Calculations on CuMn$_{2}$O$_{6}$ [P$\bar{3}$1m, #162] with r²SCAN+U yield a highest magnetic moment on any atom of 2.52 μB, a saturation magnetic polarisation J$_{s}$ of 0.41 T, an absolute spin polarisation at the Fermi level of 100 % and an energy change from FM to the most stable non-FM ordering of -67 meV per magnetic atom.
With HSE06, we obtain for FeO [C2/m, #12] a highest magnetic moment on any atom of 3.39 μB, a saturation magnetic polarisation J$_{s}$ of 0.00 T and an energy change from FM to the most stable non-FM ordering of -54 meV per magnetic atom. In experiments on FeO (Fm-3m), the ordered moment is 4.03 μB (for Fe, for the composition Fe₀.₉₉O, at 8 K, by neutron diffraction, on a powder).
With r²SCAN+rVV10, we obtain for Na$_{2}$NbI$_{6}$ [R$\bar{3}$, #148] (remark: the magnetic order is undecided) a highest magnetic moment on any atom of 0.80 μB, a saturation magnetic polarisation J$_{s}$ of 0.04 T and an energy change from FM to the most stable non-FM ordering of 0.0 meV per magnetic atom.
With HSE06, we obtain for NiSiTeO6 [P312] a highest magnetic moment on any atom of 1.77 μB, a saturation magnetic polarisation J$_{s}$ of 0.00 T and an energy change from FM to the most stable non-FM ordering of -5 meV per magnetic atom.
With r²SCAN, we obtain for VAu [I4$_{1}$/amd, #141] a highest magnetic moment on any atom of 2.25 μB, a saturation magnetic polarisation J$_{s}$ of 0.00 T, an absolute spin polarisation at the Fermi level of 0.00 % and an energy change from FM to the most stable non-FM ordering of -92.8 meV per magnetic atom.
With r²SCAN, we obtain for Ta$_{9}$B$_{16}$N$_{25}$ [P3, #143] a highest magnetic moment on any atom of 0.08 μB, a saturation magnetic polarisation J$_{s}$ of 0.04 T, an absolute spin polarisation at the Fermi level of 9 % and an energy change from FM to the most stable non-FM ordering of 6.8 meV per magnetic atom.
Calculations on Fe8Ge [I4/mmm] with r²SCAN yield a highest magnetic moment on any atom of 2.82 μB, a saturation magnetic polarisation J$_{s}$ of 2.28 T, an absolute spin polarisation at the Fermi level of 51 % and an energy change from FM to the most stable non-FM ordering of 87 meV per magnetic atom.
With r²SCAN, we obtain for MgNb$_{2}$N$_{4}$ [R$\bar{3}$m, #166] a highest magnetic moment on any atom of 0.37 μB, a saturation magnetic polarisation J$_{s}$ of 0.00 T, an absolute spin polarisation at the Fermi level of 0.00 % and an energy change from FM to the most stable non-FM ordering of -14 meV per magnetic atom.
Calculations on CoPdO$_{4}$ [P2/c, #13] with r²SCAN+U yield a highest magnetic moment on any atom of 0.24 μB, a saturation magnetic polarisation J$_{s}$ of 0.21 T, an absolute spin polarisation at the Fermi level of 100 % and an energy change from FM to the most stable non-FM ordering of 11.8 meV per magnetic atom.
With r²SCAN+U+rVV10, we obtain for Fe$_{10}$O$_{11}$ [C2, #5] a highest magnetic moment on any atom of 3.63 μB, a saturation magnetic polarisation J$_{s}$ of 0.00 T and an energy change from FM to the most stable non-FM ordering of -89 meV per magnetic atom.
Calculations on NiPd$_{2}$O$_{3}$ [Pmna, #53] with r²SCAN+U yield a highest magnetic moment on any atom of 1.61 μB, a saturation magnetic polarisation J$_{s}$ of 0.00 T and an energy change from FM to the most stable non-FM ordering of -19 meV per magnetic atom.
With r²SCAN+U, we obtain for Fe17O24 [Cm] a highest magnetic moment on any atom of 3.90 μB and a saturation magnetic polarisation J$_{s}$ of 0.83 T.
Calculations on stranskiite (CuZn$_{2}$(AsO$_{4}$)$_{2}$) with r²SCAN+U yield a highest magnetic moment on any atom of 0.69 μB, a saturation magnetic polarisation J$_{s}$ of 0.00 T and an energy change from FM to the most stable non-FM ordering of -1 meV per magnetic atom.
Calculations on BaV$_{3}$NS$_{4}$ [Pm, #6] with r²SCAN (remark: the magnetic order is undecided) yield a highest magnetic moment on any atom of 1.86 μB, a saturation magnetic polarisation J$_{s}$ of 0.00 T, an absolute spin polarisation at the Fermi level of 22 % and an energy change from FM to the most stable non-FM ordering of -17 meV per magnetic atom.
With r²SCAN+U, we obtain for Ti$_{2}$V(PO$_{4}$)$_{3}$ [R3c, #161] (remark: the magnetic order is undecided) a highest magnetic moment on any atom of 2.30 μB, a saturation magnetic polarisation J$_{s}$ of 0.00 T and an energy change from FM to the most stable non-FM ordering of -23 meV per magnetic atom.
Calculations on TaNb$_{4}$Fe$_{4}$Ge$_{4}$ [I4/m, #87] with r²SCAN (remark: the magnetic order is undecided) yield a highest magnetic moment on any atom of 2.76 μB, a saturation magnetic polarisation J$_{s}$ of 0.64 T, an absolute spin polarisation at the Fermi level of 4 % and an energy change from FM to the most stable non-FM ordering of 3 meV per magnetic atom.
With r²SCAN, we obtain for Ag$_{14}$RhI$_{3}$F$_{12}$ [C2/m, #12] (remark: the magnetic order is undecided) a highest magnetic moment on any atom of 1.51 μB, a saturation magnetic polarisation J$_{s}$ of 0.05 T and an energy change from FM to the most stable non-FM ordering of -7 meV per magnetic atom.
Calculations on MnGeO4 [Cmmm] with HSE06 yield a highest magnetic moment on any atom of 2.56 μB, a saturation magnetic polarisation J$_{s}$ of 0.00 T and an energy change from FM to the most stable non-FM ordering of -4 meV per magnetic atom.
Calculations on Y$_{4}$TiSb$_{5}$ [I4/m, #87] with r²SCAN+rVV10 yield a highest magnetic moment on any atom of 0.84 μB, a saturation magnetic polarisation J$_{s}$ of 0.00 T, an absolute spin polarisation at the Fermi level of 0.00 % and an energy change from FM to the most stable non-FM ordering of -18 meV per magnetic atom.
With r²SCAN, we obtain for Ni$_{7}$Cu$_{4}$Zn [P6$_{3}$, #173] (remark: the magnetic order is undecided) a highest magnetic moment on any atom of 0.70 μB, a saturation magnetic polarisation J$_{s}$ of 0.35 T, an absolute spin polarisation at the Fermi level of 63 % and an energy change from FM to the most stable non-FM ordering of 0.0 meV per magnetic atom.
Calculations on Sc$_{2}$GaB$_{2}$ [Pmmm, #47] with r²SCAN (remark: the magnetic order is undecided) yield a highest magnetic moment on any atom of 0.17 μB, an absolute spin polarisation at the Fermi level of 0.00 % and an energy change from FM to the most stable non-FM ordering of -2 meV per magnetic atom.
With r²SCAN, we obtain for ZnRu$_{2}$O$_{5}$ [C2/c, #15] a highest magnetic moment on any atom of 0.78 μB, a saturation magnetic polarisation J$_{s}$ of 0.00 T, an absolute spin polarisation at the Fermi level of 0.00 % and an energy change from FM to the most stable non-FM ordering of -22 meV per magnetic atom.
Calculations on Fe3Mo5N8 [C2/m] with r²SCAN yield a highest magnetic moment on any atom of 3.23 μB, a saturation magnetic polarisation J$_{s}$ of 0.00 T, an absolute spin polarisation at the Fermi level of 0.00 % and an energy change from FM to the most stable non-FM ordering of -69 meV per magnetic atom.
Calculations on Sc$_{4}$NiRh [I422, #97] with r²SCAN yield a highest magnetic moment on any atom of 0.19 μB, a saturation magnetic polarisation J$_{s}$ of 0.14 T, an absolute spin polarisation at the Fermi level of 40 % and an energy change from FM to the most stable non-FM ordering of 5 meV per magnetic atom.
Calculations on Ce3Fe2Ni7 [R-3m] with r²SCAN yield a highest magnetic moment on any atom of 2.87 μB, a saturation magnetic polarisation J$_{s}$ of 0.30 T and an absolute spin polarisation at the Fermi level of 42 %.
Calculations on RuNbO4 [C2/m] with r²SCAN (remark: the magnetic order is undecided) yield a highest magnetic moment on any atom of 0.64 μB, a saturation magnetic polarisation J$_{s}$ of 0.17 T, an absolute spin polarisation at the Fermi level of 96 % and an energy change from FM to the most stable non-FM ordering of -0.7 meV per magnetic atom.
Calculations on Sr2NiPd6 [R-3m] with r²SCAN yield a highest magnetic moment on any atom of 1.00 μB, a saturation magnetic polarisation J$_{s}$ of 0.10 T, an absolute spin polarisation at the Fermi level of 15 % and an energy change from FM to the most stable non-FM ordering of 5 meV per magnetic atom.
With r²SCAN+U, we obtain for Cu$_{2}$As$_{2}$O$_{7}$ [Fdd2, #43] a highest magnetic moment on any atom of 0.74 μB, a saturation magnetic polarisation J$_{s}$ of 0.00 T and an energy change from FM to the most stable non-FM ordering of -5 meV per magnetic atom.
Calculations on Cr7(PO4)6 [P-1] with r²SCAN+U yield a highest magnetic moment on any atom of 3.13 μB, a saturation magnetic polarisation J$_{s}$ of 0.00 T and an energy change from FM to the most stable non-FM ordering of -18 meV per magnetic atom.
Calculations on NiAs-type MnSb with r²SCAN yield a highest magnetic moment on any atom of 3.88 μB, a saturation magnetic polarisation J$_{s}$ of 1.00 T, an absolute spin polarisation at the Fermi level of 4 % and an energy change from FM to the most stable non-FM ordering of 79.8 meV per magnetic atom. In experiments on MnSb (P63/mmc), the ordered moment is 3.3 μB (NiAs type, powder, for Mn, 293 K, magnetic form factor extrapolated to zero scattering vector, neutron diffraction) and the saturation magnetisation is 0.892 T (298 K).
Calculations on Mn$_{2}$ZrF$_{8}$·6H$_{2}$O [C2/c, #15] with r²SCAN+U+rVV10 yield a highest magnetic moment on any atom of 4.25 μB, a saturation magnetic polarisation J$_{s}$ of 0.00 T and an energy change from FM to the most stable non-FM ordering of -2 meV per magnetic atom.
With r²SCAN, we obtain for Cm$_{6}$NiSbAs [P$\bar{6}$, #174] a highest magnetic moment on any atom of 7.23 μB, a saturation magnetic polarisation J$_{s}$ of 2.27 T, an absolute spin polarisation at the Fermi level of 22 % and an energy change from FM to the most stable non-FM ordering of 23 meV per magnetic atom.